Computed values

We ran DFT (LDA) on the Zn_Tl defect in trigonal YbPdTl in P31m, No. 157 (substitution level 1/9) (remark: doubtful: it includes the strain energy of another functional's geometry) and found that its substitution energy is 0.1 eV.

We ran DFT-r2SCAN on YNiRuGe2 in I-4m2 and found that its colour CIELAB (L*) is 71, its colour CIELAB (a*) is 7, its colour CIELAB (b*) is 1 and its colour CIELAB (C*) is 7.

As measured, TlF (Pbcm) has a cohesive energy of 3.02 eV per atom (heats of formation), a density of 8.23 g/cm³ (277 K) and a formation enthalpy of -325 kJ/mol (298 K). We ran r2SCAN+rVV10 on orthorhombic TlF in Pbcm, No. 57 and found that its energy above hull is 0.0 meV/atom, its cohesive energy is 3.51 eV/atom, its density is 9.07 g/cm³ and its formation energy with spin-orbit coupling is -1.805 eV/atom.

Measurements on BaO (Fm-3m) find a shear modulus of 35.37 GPa (rock salt, 298 K, adiabatic, Hill average of single-crystal constants, ultrasonic pulse), a Poisson's ratio of 0.287 (rock salt, 296 K, adiabatic, Hill average of single-crystal constants, ultrasonic pulse), a C11 of 122 GPa (cubic, single crystal, 298 K) and a C12 of 48.1 GPa (single crystal, 293 K, ultrasonic). When B1 BaO is calculated with r2SCANh, the isotropic shear modulus is 37.9 GPa, the isotropic Young's modulus is 97.7 GPa, the isotropic Poisson's ratio is 0.290, the elastic constant C11 is 134 GPa, the elastic constant C12 is 49.2 GPa and the elastic constant C13 is 49.2 GPa.

When rhombohedral Y6AmO12 in R-3, No. 148 is calculated with DFT-r2SCAN, the calculated least direct gap is 0.52 eV and the calculated band gap with spin-orbit coupling is 0.54 eV.

We ran Stillinger-Weber (force field) on trigonal Zn6SSeTe4 in P3m1, No. 156 and found that its lowest optical phonon at the zone centre (negative if imaginary) is 32.79 cm⁻¹.

We ran DFT-r2SCAN on tetragonal Ba2AgGa4Al3 in P-4m2, No. 115 and found that its resistivity times mean free path along worst axis is 37.1 ×10⁻¹⁶ Ω m².

When unstrained Cu2SiS3 (Cc) is measured, the band gap is 2.56 eV (powder). When Cu2SiS3 in Imm2 (-1.5% biaxial strain in the (010) plane) is calculated with r2SCAN+rVV10, the calculated smallest direct gap is 0.572 eV.

When Ti6O in P-31m (-2% biaxial strain in the (11-20) plane) is calculated with DFT-HSE06, the lowest optical phonon at the zone centre (negative if imaginary) is 176.6 cm⁻¹.

When monoclinic Sc4RhPt5 in C2/m, No. 12 is calculated with DFT-r2SCAN, the unscreened plasma energy of free electrons is 3.33 eV, the least unscreened plasma energy over polarisations is 3.25 eV, the lowest plasmon is 12.09 eV, the plasmonic quality −ε1/ε2 at 633 nm is 0.05, the sunlight absorbed by an opaque piece is 42 % and the daylight through a 10 nm film is 26 %.

We ran DFT-r2SCAN on tetragonal Sc3Co2Pt in P4/mmm, No. 123 and found that its states at Fermi level with spin-orbit coupling is 0.35 per eV per atom and its cohesive energy with spin-orbit coupling is 5.06 eV/atom.

We ran r2SCAN+rVV10 with HSE06 band edges on the P_N defect in triclinic C11H10Cu2I2N2S in P-1, No. 2 (Wyckoff 2i, x = 0.13, y = 0.42, z = 0.38, at equilibrium with the decomposition phases) and found that its formation energy with Fermi level at valence band top (charge 0) is -0.02 eV.